When palmierite-type barium orthovanadate is calculated with HSE06, the theoretical band gap is 5.4 eV. In the lab, it shows a band gap of 3.57 eV (powder, UV-vis diffuse reflectance).